Simulation summary

At the r2SCAN meta-GGA level, Pd2RuTi3 (P4/mmm, tetragonal) shows a Fermi-level DOS projected onto Ti 3d orbitals (per eV per Ti atom) of 0.84, a Fermi-level DOS projected onto Ru 4d orbitals (per eV per Ru atom) of 0.16 and a Fermi-level DOS projected onto Pd 4d orbitals (per eV per Pd atom) of 0.24. According to DFT (PBEsol), a vanadium substitutional on Ti in a sheet of TiBr2 (doped with 8.33% vanadium) has a thickness excluding van der Waals radii of 3.764 Å, a mean dopant–neighbour distance over the 8 closest atoms of 2.627 Å and a relative change in area per atom of -0.138 %. At the r2SCAN meta-GGA level, AlIn2Ca4 (R-3m, rhombohedral) shows an avg. Bader charge (Ca) of 1.29 e, an avg. Bader charge (In) of -2.07 e and an avg. Bader charge (Al) of -1.00 e. According to r2SCAN meta-GGA, Sc3TeS (P2_1/m, monoclinic) has a calculated band gap Eg of 0.00 eV. According to r2SCAN with HSE06 band edges, a Si-on-P antisite defect (SiP) in KSi2P3 (C2/c, monoclinic) (8f (0.13, 0.19, 0.32), growth conditions giving the lowest defect formation energy) has a formation energy at the VBM for charge state +1 of 0.94 eV, a formation energy at the VBM for charge state 0 of 1.26 eV and a formation energy at the VBM for charge state -1 of 2.29 eV. According to r2SCAN with HSE06 band edges, interstitial H in Ag2CdSiS4 (Pmn21) (in the growth that favours it most) has a formation energy at the VBM for charge state +1 of 0.38 eV and a formation energy at the VBM for charge state -1 of 3.42 eV. At the r2SCAN+U+rVV10 level, MnCaNa2Br6 (R3, rhombohedral) shows a magnetic moment per atom of 0.00 μB per atom. At the r2SCAN+rVV10 level, a-Ge31Te69 (at.%) (remark: a learned potential made the glass) shows a mass density of 5.396 g/cm3, a Young's modulus E of 20.848 GPa, a mean coordination number (MCN) of 2.667, a mean nearest-neighbour bond distance of 2.676 Å and an E_form of 0.061 eV atom⁻¹. At the r2SCAN meta-GGA level, RbCO3 (C2/c, monoclinic) shows an E_hull of 45 meV atom⁻¹, a cohesive energy of 4.91 eV atom⁻¹ and a ρ of 3.13 g/cm3. At the r2SCAN meta-GGA level, Pd2SmGe2 (I4/mmm, tetragonal) shows a CIELAB lightness L* of 72, a redness (a*) of 6, a color parameter b* of 7 and a CIELAB chroma C* of 10. At the r2SCAN meta-GGA level, Zn2Pd6B (Fm-3m, cubic) shows a Vzz(Pd) of -2.36 ×10²¹ V/m², an asymmetry parameter of the electric field gradient at Pd of 0.00, a Pd NQCC (absolute value) of 37.7 MHz, a Pd NQR frequency ν_NQR (highest line) of 11.3 MHz, a Vzz(Zn) of 0.00 ×10²¹ V/m² and a Vzz(B) of 0.00 ×10²¹ V/m². At the r2SCAN meta-GGA level, HfSc2 (Cm, monoclinic) shows a ΔHf of 0.04 eV atom⁻¹. At the DFT (PBEsol) level, Cd4Pd2GaAl (P-6m2) shows a mean density of states in a window of roughly ±0.2 eV centred on EF of 0.222 states/eV per atom. At the r2SCAN+U+rVV10 level, Ba2VCl6 (P21/c) shows a mean combined spin moment of each V atom and the polarization it induces of 3 Bohr magnetons. According to r2SCAN meta-GGA, TiRu/3C-SiC(001) has an interfacial energy of 1.61 J/m². According to r2SCAN meta-GGA, PdRh3La2Sb4 (P-4m2, tetragonal) has a Fermi-level DOS projected onto La 5d orbitals (per eV per La atom) of 0.64, a Fermi-level DOS projected onto La 4f orbitals (per eV per La atom) of 0.12, a Fermi-level DOS projected onto Rh 4d orbitals (per eV per Rh atom) of 0.65, a Fermi-level DOS projected onto Pd 4d orbitals (per eV per Pd atom) of 0.32, a Fermi-level DOS projected onto Sb 5s orbitals (per eV per Sb atom) of 0.073 and a Fermi-level DOS projected onto Sb 5p orbitals (per eV per Sb atom) of 0.34. At the r2SCAN+rVV10 level, ThKRbCl6 (P-31c, trigonal) shows a volume per atom of 35.8 Å³/atom. At the r2SCAN meta-GGA level, Nb3Al4O13F (P3, trigonal) shows a volume per atom of 10.2 Å³/atom. At the r2SCAN meta-GGA level, Nb8Li23O32 (Cm, monoclinic) shows a volume per atom of 9.5 Å³/atom. According to r2SCAN meta-GGA, BiPd4Ca2Sb3 (P-4m2, tetragonal) has a ΔHf of -0.71 eV atom⁻¹. According to r2SCAN meta-GGA, the AlGa2As3 (42-3) surface (C2, monoclinic) has a surface energy per unit area of 0.77 J/m². According to r2SCAN meta-GGA, GaCu3Pt2 (C2/c, monoclinic) has a real dielectric function ε1(633 nm) of -6.7 and an imaginary relative permittivity (2nk) at 633 nm of 19. At the r2SCAN meta-GGA level, In8IrCu3 (Pm-3m, cubic) (under 3 GPa pressure) shows a length of lattice vector a of 6.242 Å, a ρ of 8.885 g/cm3, a ⟨dNN⟩ of 2.701 Å, a shortest bond length from Cu to its first coordination sphere of 2.699 Å, a maximum first-shell Cu–neighbour separation r_max of 2.699 Å and a volume strain εV of -3.416 %. At the HSE06 hybrid DFT level, In2Ag2GeSe6 (Cc, monoclinic) shows a length of lattice vector a of 12.933 Å, a lattice parameter b of 7.646 Å, a unit-cell edge length c of 12.864 Å and a unit cell parameter beta of 109.16 degrees. When In2Ag2GeSe6 (Cc) is measured, a = 12.692, b = 7.492, c = 12.644 Å (on the paper's own axes). According to r2SCAN+rVV10, ZnY6Te3S2 (C2/m, monoclinic) has a bare plasma frequency ωpl of 2.95 eV, a √⟨v_F²⟩ of 4.88 ×10⁵ m/s, a product of resistivity and mean free path of 28.5 ×10⁻¹⁶ Ω m², a minimum plasma frequency of 2.10 eV, a largest principal plasma frequency of 3.37 eV and a resistivity scaling figure of merit ρλ for the best axis of 21.9 ×10⁻¹⁶ Ω m². At the r2SCAN + spin-orbit coupling level, p-type carriers in CaBiO4CF (Pcca, orthorhombic) (remark: The holes are so heavy that they may hop rather than move in bands, which the calculation assumes) shows a Seebeck coefficient S at T = 300 K and doping concentration 1e+18 cm⁻³ of 782 μV/K, a Seebeck coefficient S at T = 300 K and doping concentration 1e+19 cm⁻³ of 584 μV/K, a Seebeck coefficient S at T = 300 K and doping concentration 1e+20 cm⁻³ of 388 μV/K and a Seebeck coefficient S at T = 300 K and doping concentration 1e+21 cm⁻³ of 205 μV/K. According to DFT (PBEsol), Rh3Ir (Pm-3m) (+3% uniaxial strain along [001]) has a volume per atom of 13.8 Å³/atom. According to r2SCAN meta-GGA, Zn2TeO5 (C2/c, monoclinic) has an E_hull of 20 meV atom⁻¹, a cohesive energy of 3.80 eV atom⁻¹, a ρ of 6.29 g/cm3 and a formation energy with SOC of -1.362 eV atom⁻¹. According to evGW0 from r2SCAN, TiMg4N4 (Cmcm, orthorhombic) has a minimum vertical QP gap in eigenvalue-only self-consistent GW with fixed W (evGW0) of 3.64 eV. According to r2SCAN meta-GGA, La2CoCu3As4 (P-4m2) has a Vzz(La) of -1.51 ×10²¹ V/m², an asymmetry parameter of the electric field gradient at La of 0.57, a La NQCC (absolute value) of 7.50 MHz, a La NQR frequency ν_NQR (highest line) of 1.55 MHz, a Vzz(Co) of -11.6 ×10²¹ V/m² and an asymmetry parameter of the electric field gradient at Co of 0.09. At the HISS level, Fe4ZrGe2 (P4_2/mnm, tetragonal) shows a mean density of states in a window of roughly ±0.4 eV centred on EF of 0.319 states/eV per atom, a spin polarization near EF of -41.32 % and a largest on-site spin moment of 3.142 Bohr magnetons. According to r2SCAN meta-GGA, Ag6BiF12 (P-1) has an effective mass of holes at an angle of 11° to [1−10] of 29 m₀.